Simulation summary

r2SCAN run on C2 Co17 Sc2 (space group C2/m) finished: electric field gradient V_zz at Sc = 3.64 ×10²¹ V/m², electric field gradient asymmetry η at the scandium nucleus = 1, Sc NQCC (absolute value) = 19.3 MHz, position of the highest-frequency peak in the scandium NQR spectrum = 3.70 MHz, electric field gradient V_zz at C = -0.27 ×10²¹ V/m², electric field gradient asymmetry η at the carbon nucleus = 0.71
r2SCAN+rVV10 run on Hf₂Si(001) grown on KCl(100) finished: minimum distance across the interface d_min = 2.81 Å, interfacial dipole = 2.93 eV
r2SCAN run on cubic CsClO₄ finished: largest electro-optic tensor element r_ij = 0.28 pm/V, maximum n³r = 0.87 pm/V, largest n³r divided by the dielectric constant along the field = 0.19 pm/V, refractive index (RI) = 1.452 [measured: CsClO4 (Pnma): refractive index 1.48 (at 589 nm)]
r2SCAN+rVV10 with HSE06 band edges run on HgBeTe2 (space group I-42d), La on Hg's site, in the growth that favours it most (remark: further charges may be stable) finished: ΔH_f (E_F = E_VBM + E_g/2) = 2.23 eV
r2SCAN run on Al1 Fe2 Ga1 Hf2 Ir2 (space group P4̄m2) finished: Hf 5d PDOS per atom integrated over occupied states = 3.1, barycentre of the filled part of the Hf 5d band referenced to the valence band edge E_v = -3.37 eV, Fe 3d PDOS per atom integrated over occupied states = 7.0, barycentre of the filled part of the Fe 3d band referenced to the valence band edge E_v = -1.54 eV, Ir 5d PDOS per atom integrated over occupied states = 8.0, barycentre of the filled part of the Ir 5d band referenced to the valence band edge E_v = -3.71 eV
PBEsol run on Cd2Hg3S3Se2 (space group Imm2), -1.2% biaxial strain in the (001) plane finished: E(ε) − E(0) = 1.057 meV/atom, mean in-plane normal stress in the tension-positive convention = -0.537 GPa
r2SCAN shifted to the HSE06 gap + SOC run on Mo1 Se2 Te2 W1 (space group P3m1) finished: computed absorption edge offset above E_g = 0.54 eV, direct-transition absorption onset at α = 10 × 10⁴ cm⁻¹ = 1.84 eV, optical absorption coefficient for vertical transitions at a wavelength of 589 nm = 20 per μm, ideal solar cell efficiency for a 0.5 μm thick absorber with direct absorption only = 18.2 %
r2SCAN run on La6Mg5Al (space group Cmmm) finished: elastic stiffness constant C11 = 76.8 GPa, elastic stiffness constant C12 = 2.3 GPa, elastic stiffness constant C13 = 29.9 GPa, elastic stiffness constant C22 = 75.9 GPa, elastic stiffness constant C23 = 29.9 GPa, elastic stiffness constant C33 = 47.3 GPa
r2SCAN run on Al1 In1 Mg1 S4 (space group I4̄), T/K = 300 finished: median free path ℓ of the phonons that carry heat = 120 nm, median speed of heat-carrying phonons = 2.6 km/s, thermal-conductivity-weighted median phonon lifetime = 38 ps
PBEsol run on Br2 Cl4 Cs2 Os1 (space group I4/mmm), neutral antisite chlorine on the bromine sublattice (ClBr), 36-atom cell, chemical potentials of the pure elements finished: ΔE_f = -0.29 eV
r2SCAN with HSE06 band edges run on beta-SrHfS₃, niobium substituting for hafnium (NbHf) (remark: further charges may be stable) finished: no. of unpaired electrons for defect charge +1 = 0.00, no. of unpaired electrons for defect charge 0 = 1, no. of unpaired electrons for defect charge -1 = 2, no. of unpaired electrons for defect charge -2 = 3
r2SCAN run on Ag1 Ga1 (space group Pnma) finished: average Ag Bader charge = -0.21 e, average Ga Bader charge = 0.21 e
r2SCAN+rVV10 run on Ta₂Te₃(201̄) grown on SrWO₄(101) finished: minimum distance across the interface d_min = 3.18 Å, interfacial dipole = 0.22 eV
a fit to the RPA's screening (on r2SCAN's bands) run on Ba4 H6 Lu3 Na1 O6 (space group R3̄) finished: inverse range of the dielectric screening = 1.31 Å⁻¹
r2SCAN run on LaYPtAu (space group Amm2) finished: V/N = 24.7 A^3/atom
phonons alone in PBEsol, at 300 K run on Cu2 K1 P2 Y1 (space group P3̄m1) finished: electron MFP at 300 K = 10.7 nm
r2SCAN with HSE06 band edges run on O12 P4 Rb1 Tm1 (space group P2₁/c), oxygen vacancy (VO), at (0.16, 0.71, 0.1) on a 4e lattice site (remark: 4f levels left out) finished: ε(1-/2-) − E_v = 6.64 eV, E_c − ε(1-/2-) = 0.93 eV
r2SCAN+rVV10 run on Ba2 In1 N1 Zn1 (space group P2₁/m) finished: unscreened Drude plasma frequency ħω_p = 2.62 eV, minimum Drude plasma frequency over polarization directions = 1.23 eV, lowest-energy plasmon = 8.52 eV, percentage of solar radiation absorbed by an opaque slab = 58 %, visible light transmittance of a 10 nm film = 43 %, spectral extent of optical hyperbolicity = 0.00 eV
r2SCAN run on As3 Cs1 Zn4 (space group P4/mmm) finished: V/N = 23.3 A^3/atom [measured: volume 23.08 Å³/atom (200 K, diffraction)]
r2SCAN with HSE06 band edges run on MgSeO3 (space group Pnma), interstitial O, in the growth that favours it most finished: ΔH_f (E_F = E_VBM + E_g/2) = 2.72 eV
r2SCAN run on Cs2RbAuF6 (space group Fm-3m) finished: conduction-band density-of-states effective mass = 31 m_0, effective density of states at the conduction band edge at 300 K = 4.4e+21 cm⁻³, energy of the next same-spin conduction band above the lowest conduction band = 0.00 eV, hole DOS effective mass = 38 m_0, VB effective density of states at 300 K = 5.9e+21 cm⁻³, spacing between the uppermost valence band and the next one of like spin = 0.00 eV
r2SCAN+rVV10 run on As1 In2 P1 (space group P4̄m2), silver at an interstitial site (Agᵢ) finished: volume change on inserting one Ag atom = 22.0 Å^3, net spin moment change of the simulation cell after inserting one silver atom = 0.00 μB
r2SCAN run on Al1 Au3 La4 (space group Pmm2) finished: rigidity modulus = 14.0 GPa, Young's modulus = 39.0 GPa, Poisson's ratio = 0.39, density = 8.66 g cm⁻³, hydrostatic bulk modulus = 61.4 GPa, universal elastic anisotropy index = 3.8
HSE06 run on Ga2 Ge1 S6 Sn1 (space group Fdd2) finished: electronic contribution to the dielectric constant = 5.86, refractive index (RI) = 2.42, birefringence magnitude = 0.244, sub-gap reflectivity R = 0.172, electronic polarizability α_e = 34.9 Å³ per formula unit
HSE12 run on epsilon-TiO, (0001) in-plane biaxial strain of +4.5% finished: V/N = 10.7 A^3/atom [measured: unstrained TiO (Fm-3m): volume 9.89 Å³/atom (diffraction)]
r2SCAN+rVV10 run on CaICl (space group C2/m) finished: Pugh's ratio B/G = 2.62, speed of longitudinal sound waves = 2.66 km/s, transverse sound velocity = 1.34 km/s, average sound speed v_avg = 1.50 km/s, T_D = 138 K, amorphous limit of the lattice thermal conductivity = 0.28 W/(m·K)
r2SCAN+rVV10 run on In2 S1 Sn1 (space group I4̄2d) finished: arithmetic mean of the phonon frequencies = 137 cm-1, Θ_D from the first moment of the phonon DOS = 262 K, largest phonon DOS gap = 9 cm-1, energy of zero-point lattice vibrations = 25.4 meV/atom, specific heat at constant volume at 298 K = 0.250 J/(g K)
HSE06 run on Ba2 O6 Sr1 U1 (space group R3̄) finished: electronic contribution to the dielectric constant = 3.69, refractive index (RI) = 1.92, birefringence magnitude = 0.022, sub-gap reflectivity R = 0.100, electronic polarizability α_e = 19.7 Å³ per formula unit
r2SCAN run on In1 S6 Y3 (space group Cmc2₁) finished: elastic stiffness constant C11 = 136 GPa, elastic stiffness constant C12 = 34.1 GPa, elastic stiffness constant C13 = 41.4 GPa, elastic stiffness constant C22 = 111 GPa, elastic stiffness constant C23 = 35.1 GPa, elastic stiffness constant C33 = 143 GPa
r2SCAN run on Nb2Ru5CuB2 (space group P4/mbm) finished: average Nb Bader charge = 1.40 e, average Ru Bader charge = -0.44 e, average Cu Bader charge = -0.03 e, average B Bader charge = -0.28 e
HSE06 run on cubic Y2O3 (space group Ia-3), Ge on Y's site next to N on O's site (remark: Ge_Y–N_O(+5) may not be converged) finished: E_bind (Fermi level at the host's own trapped hole's level, positive means attraction) = 0.20 eV
AM05 run on Ag4 Sr1 (space group I4/mmm), (100) in-plane biaxial strain of -1.6% finished: average DOS within approximately ±0.2 eV of the Fermi level = 0.340 states/eV per atom, E(ε) − E(0) = 1.112 meV/atom, mean in-plane normal stress in the tension-positive convention = -0.684 GPa